CNRuTi in P3m1, trigonal was studied in GGA-PBEsol, where its min. optical phonon freq. at Γ (imag. as negative) equals 87.62 cm^-1.
BiCl4Sb in P2_1, monoclinic was studied in the Bethe-Salpeter equation (on r2SCAN's bands), where its BSE-calculated electron–hole binding energy of the lowest-lying spin-singlet exciton equals 0.279 eV.
A 2D sheet of NbSe2 (niobium diselenide) in P6_3/mmc, hexagonal (1 layer) was studied in PBE+D3(BJ), where its cleavage energy E_cl equals 0.63 J/m².
Within GGA-PBEsol, GePtZr in F-43m, cubic is found to have a K_0 of 160 GPa.
Within r2SCAN+D3(BJ), 2H-SnS2 in P-3m1 (-0.5% biaxial strain in the (0001) plane) is found to have an electron band mass of 0.43 m₀.
Within r²SCAN, PZr3 in I-4, tetragonal is found to have a ρ_calc of 6.37 g/cm3, an E_compound − E_competing phases of 27 meV/atom, a cohesive energy of 6.03 eV per atom and a D(E_F) of 0.57 per eV per atom.
Within rVV10, NbSe8W3 in P-6m2, hexagonal (+3% biaxial strain in the (0001) plane) is found to have a min. optical phonon freq. at Γ (imag. as negative) of 13.24 cm^-1.
Within r²SCAN, Ag2GeKTe4 in I-42m, tetragonal is found to have an atomic volume of 32.0 Å³/atom.
rock-salt calcium selenide (-1% biaxial strain in the (001) plane) was studied in GGA-PBEsol, where its atomic volume equals 24.8 Å³/atom.
Within r²SCAN, BiK in Imma, orthorhombic is found to have a smallest eigenvalue of the plasma frequency tensor of 1.71 eV, a solar absorptance α_s (flat surface) of 51 %, a plasmonic figure of merit −ε′/ε″ at 1550 nm of 0.00, a reflectivity at 1550 nm of 33 %, a variation of reflectance R with polarisation at 1550 nm of 47 points and an intermediate principal plasma energy normalized to the largest of 0.67.
ClCs2NO2 in Amm2, orthorhombic was studied in the Bethe-Salpeter equation (on r2SCAN's bands), where its BSE-calculated electron–hole binding energy of the lowest-lying spin-singlet exciton equals 4.040 eV, its energy of the first bright exciton relative to the lowest singlet exciton equals 2612 meV, its first bright exciton's total oscillator strength equals 0.20 per nm³, its f_osc (first bright exciton, optimal polarization) equals 0.6 per nm³ and its lowest-exciton singlet-triplet energy gap ΔE_ST equals 1105.6 meV.
Within r²SCAN, fluorite-type SrCl2 in Fm-3m is found to have a calculated energy band gap of 5.93 eV. As measured, SrCl2 (Fm-3m) has a band gap of 7.5 eV (Cl K and L2).
Within GFN1-xTB (tight binding), ordered Sn0.25Si0.75 in P3m1, trigonal (-1% biaxial strain in the (0001) plane) is found to have an atomic volume of 23.8 Å³/atom.
CsSb12V4 in Im-3, cubic (double counting: fixed, kelvin: 600) was studied in PBEsol+DMFT at 600 K with a fixed double counting, where its magnetic-ion character at the poorer band edge in DMFT, set to 0 if gapless or if a wide band determines the gap equals 0.0 %.
Within r²SCAN, LiSb2Sn in R-3m, rhombohedral is found to have an atomic volume of 25.2 Å³/atom.
CdNbO3 in R-3c (no spin) was studied in r²SCAN, where its formation energy per atom equals -2.14 eV per atom.
BCa3N3 in P4/mmm, tetragonal (-1.2% biaxial strain in the (001) plane) was studied in SevenNet-l3i5 (machine-learned potential), where its min. optical phonon freq. at Γ (imag. as negative) equals 99.54 cm^-1.
Within r2SCAN+rVV10, hawleyite (cadmium sulfide) (no spin) is found to have a ρ_calc of 4.79 g/cm3 and a cohesive energy of 2.99 eV per atom. Experiment gives CdS (P63mc) a cohesive energy of 128 kcal/mol, or 2.78 eV per atom. Experiment gives CdS (cubic, F-43m) a density of 4.82 g/cm³.
Within PBEsol+DMFT at 600 K with a fixed double counting, MnPZr in Pnma, orthorhombic (double counting: fixed, kelvin: 600) is found to have a magnetic-ion character at the poorer band edge in DMFT, set to 0 if gapless or if a wide band determines the gap of 0.0 %.
A 2D sheet of AsFe2I in P4mm, tetragonal (2 layers) was studied in rev-vdW-DF2, where its cleavage energy E_cl equals 0.59 J/m².
HBO2 (metaboric acid) in P2_12_12_1, orthorhombic was studied in GGA-PBEsol, where its calculated smallest direct band-gap energy E_g,dir equals 7.05 eV.
C3Nb2W2 in I4/mmm, tetragonal was studied in GGA-PBEsol, where its electronic DOS in a window of about ±0.2 eV centered on the Fermi energy equals 0.505 states/eV per atom, its Hill shear modulus equals 174.6 GPa, its VRH-averaged elastic modulus E equals 440.1 GPa, its elastic tensor component C11 equals 692.4 GPa, its elastic tensor component C12 equals 131.6 GPa and its elastic tensor component C13 equals 130.1 GPa.
AsHMgNi in P-6m2, hexagonal was studied in r²SCAN, where its ρ_calc equals 5.44 g/cm3, its cohesive energy equals 3.18 eV per atom and its D(E_F) equals 0.258 per eV per atom.
Al2CoRu in P4/mmm, tetragonal was studied in GGA-PBEsol, where its polycrystalline shear wave velocity equals 4.145 km s⁻¹ and its Θ_D (elastic) equals 593.2 K.
Within RPBE, AlInO4Zn in R3m, rhombohedral is found to have a calculated smallest valence-to-conduction band gap at the same k-point of 1.893 eV.
ClNa4O4V in P-1, triclinic was studied in GGA-PBE, where its atomic volume equals 15.8 Å³/atom.
Within MEAM (force field), alpha-Ti in P63/mmc (at 15 GPa) is found to have a min. optical phonon freq. at Γ (imag. as negative) of 183.9 cm^-1.
TaP (tantalum phosphide) in P-6m2, hexagonal was studied in PET-OMAD-S (machine-learned potential), where its K_0 equals 198 GPa. As measured, TaP (I41md) has a bulk modulus of 225 GPa (synchrotron XRD in a diamond anvil cell).
A 2D sheet of SeTeW in P6_3mc, hexagonal (3 layers) was studied in rVV10, where its cleavage energy E_cl equals 0.54 J/m².
MnRh2Zr in Fm-3m, cubic was studied in PBEsol, harmonic, where its lowest Γ-point optical phonon frequency (PBEsol, negative if imaginary) equals 164 cm^-1, its GGA-PBEsol frequency of the top Gamma-point phonon excluding the LO shift equals 210 cm^-1, its lowest phonon frequency at cell-doubling q-points (PBEsol, negative if imaginary) equals 92 cm^-1, its most negative imaginary-mode wavenumber calculated with the PBEsol functional (0 if none) equals 0 cm^-1, its upper edge of the PBEsol phonon spectrum equals 252 cm^-1 and its PBEsol mean phonon frequency ⟨ω⟩ equals 163 cm^-1.
Within GGA-PBE, Ba2H3NO6 in P-62m, hexagonal is found to have an atomic volume of 13.7 Å³/atom. Measurements on it find a volume of 13.09 Å³/atom (150 K, diffraction).
Na2LiAlF6 in P21/c was studied in r²SCAN, where its ρ_calc equals 3.12 g/cm3, its E_compound − E_competing phases equals 0 meV/atom and its cohesive energy equals 4.70 eV per atom.